DFT results

1. MgTe6O13 [R-3]: r²SCAN with spin–orbit coupling VB spin splitting 0.00 meV, VB spin-splitting coefficient α 0.00 eV Å, conduction-band spin splitting 0.00 meV, SOC-induced spin-splitting parameter α (conduction band) 0.00 eV Å
2. CsLiSO4 [F-43m]: PBEsol lowest Γ-point phonon frequency excluding acoustic modes (imaginary reported as negative) 34.53 cm⁻¹, mean high-frequency relative permittivity 2.373, n_avg (long-wavelength limit, mean over directions) 1.541, birefringence Δn (n_e − n_o) 0.000
3. C12H24Cl2N4NiO18Sr2 [P-1]: r²SCAN+U+rVV10 mean Cl Bader volume 32.5 Å3
4. ordered HfCuSn0.5Si0.5As0.5P0.5 [I212121]: PBEsol E_mix (ref. Hf2Cu2SnSiAs2 and Hf2Cu2SnSiP2, both P-4m2) 4.938 meV/atom
5. GeHfMn [Pnma]: r2SCAN maximum local moment m_max 3.31 μ_B, J_s 0.00 T, Fermi-level spin polarization magnitude 0.00 %, energy of the lowest non-ferromagnetic order relative to the ferromagnetic state -34 meV per magnetic atom
6. InMgZn2 [Amm2]: r2SCAN σ_abs/V for a small spherical nanoparticle in water at λ = 400–700 nm 5.8 μm²/μm³, σ_abs/V for a small spherical nanoparticle in water at λ = 700–1350 nm 2.0 μm²/μm³
7. AsGa4NP2 [P3m1], P3m1 ordered phase, 40% dissimilar pairs: PET-OMAD-S (machine-learned potential) volume per atom 18 Å³/atom
8. BaNiO5Sm2 [Immm]: r²SCAN+U magnitude of the Ni quadrupole coupling constant 49.1 MHz, highest-frequency Ni NQR line 24.5 MHz
9. Al2Mg3N4 [C2/c]: r²SCAN+rVV10 theoretical density 3.15 g/cc, energy relative to competing phases 94 meV/atom, E_coh 4.75 eV/atom [expt.: Al2Mg3N4 (hexagonal): density = 3.05 g/cm³]
10. ZrTi2S [Cmcm]: HSE06 DOS within ~0.2 eV of E_F 0.427 states/eV per atom, polycrystalline shear modulus in the Voigt-Reuss-Hill approximation 94.45 GPa, isotropic Young's modulus in the Voigt–Reuss–Hill (VRH) scheme 234.5 GPa, Voigt-Reuss-Hill Poisson ratio ν_VRH 0.242, polycrystalline P-wave velocity 7.017 km s⁻¹, S-wave velocity of the polycrystalline material 4.095 km s⁻¹
11. La2Pt4Si3Zn [P-4m2]: r2SCAN mean La Bader volume 20.2 Å3, mean Pt Bader volume 23.2 Å3, mean Zn Bader volume 12.4 Å3, mean Si Bader volume 13.0 Å3
12. InLi5O4 [P2/m]: M06-2X computed band gap 8.4 eV
13. In7P6Sb [R3m], +3% shear deformation between [1-100] and [11-20]: r2SCAN lowest Γ-point phonon frequency excluding acoustic modes (imaginary reported as negative) 25.73 cm⁻¹
14. Co3InMn2 [Cmmm]: PBEsol lowest Γ-point phonon frequency excluding acoustic modes (imaginary reported as negative) 99.74 cm⁻¹
15. tetragonal BiOI [P4/nmm]: r2SCAN highest zone-center phonon frequency with LO-TO splitting 492 cm⁻¹
16. AcCuOsO6 [P1]: r²SCAN shifted to the HSE06 gap computed absorption onset energy minus bandgap 0.00 eV, photon energy at which the direct absorption coefficient reaches 10 μm⁻¹ 1.45 eV, α_direct at λ = 589 nm 21 per μm, limiting efficiency of a 0.5-micrometre-thick solar cell based on the direct absorption spectrum 32.7 %
17. Ba2GeP2 [P21/c], S-on-P substitution, Wyckoff position 4e at (0.24, 0.6, 0.66): r²SCAN+rVV10 with HSE06 band edges N_unpaired (q = +1) 0.00, N_unpaired (q = 0) 1, N_unpaired (q = -1) 0.00
18. rutile F2Fe: r²SCAN+U shear modulus μ 34 GPa, Young modulus 93 GPa
19. TaMo4 [I4/mmm]: r2SCAN shear modulus μ 122 GPa, Young modulus 316 GPa
20. Ga2Mo3N2 [P-6m2]: r2SCAN shear modulus μ 114 GPa, Young modulus 293 GPa
21. Be3Al2Si6O18 [P6/mcc]: revPBE computed minimum direct energy gap 5.45 eV [expt.: band gap = 8.9 eV (single crystal, 300 K, estimate from VUV reflection and luminescence excitation spectra)]
22. Ga5P3Se3 [Pmm2], C-on-P substitution, 1c site (0.5, 0, 0.75), most favorable growth conditions for this defect: r²SCAN with HSE06 band edges formation energy in the 0 charge state with the Fermi level at the valence band maximum 2.08 eV, formation energy in the -1 charge state with the Fermi level at the valence band maximum 2.17 eV
23. Cd3Mg2O6Zn [P2/m], -1.5% uniaxial deformation along [010]: PBEsol (remark: doubtful: the gap is so narrow that the bands may be inverted) effective mass of electrons 0.18 m₀
24. LiAuH2 [R-3m], +1.5% uniaxial strain along [0001]: WC (remark: doubtful: the gap is so narrow that the bands may be crossed or inverted) computed band gap 0.1 eV
25. Mn2CdGa [P4/mmm]: PBEsol+DMFT maximum long-time d-shell magnetic moment in the paramagnetic phase 3.114 μ_B, largest unscreened (instantaneous) d-shell local moment 3.347 μ_B
26. rhombohedral LaAlO3 [R-3c], Ca on La's site next to Ca on La's site: PBE0 binding energy of the complex (Ca_La (q = -1) + Ca_La (q = -1) ⇌ (Ca_La–Ca_La) (q = -2), energy cost of separating the pair) -0.16 eV
27. double perovskite AlO6SbSr2, (110)-oriented surface: r2SCAN specific surface energy 1.6 J m-2
28. CrB-type VB [Cmcm]: WC (remark: without LO-TO splitting) top zone-centre optical mode 794 cm⁻¹
29. F4Mn3O2 [C2]: HSE06 highest Mn on-site moment magnitude within atom-centered spheres 4.08 μ_B
30. AtO8RbS2 [C2/m]: r2SCAN average Rb Bader charge 0.92 e, average S Bader charge 4.01 e, average At Bader charge 1.86 e, average O Bader charge -1.35 e
31. CaO4Rb2Th [P2/m], under biaxial strain of +3.6% in the (010) plane, other dimensions fixed: PBEsol lowest Γ-point phonon frequency excluding acoustic modes (imaginary reported as negative) 27.41 cm⁻¹, mean high-frequency relative permittivity 3.564, n_avg (long-wavelength limit, mean over directions) 1.888
32. P42/mnm ZnF2(100) on Fd-3m Ge(110): r²SCAN+rVV10 W_sep 1.16 J m-2, shortest interfacial contact distance 1.87 Å, interface dipole barrier 0.465 eV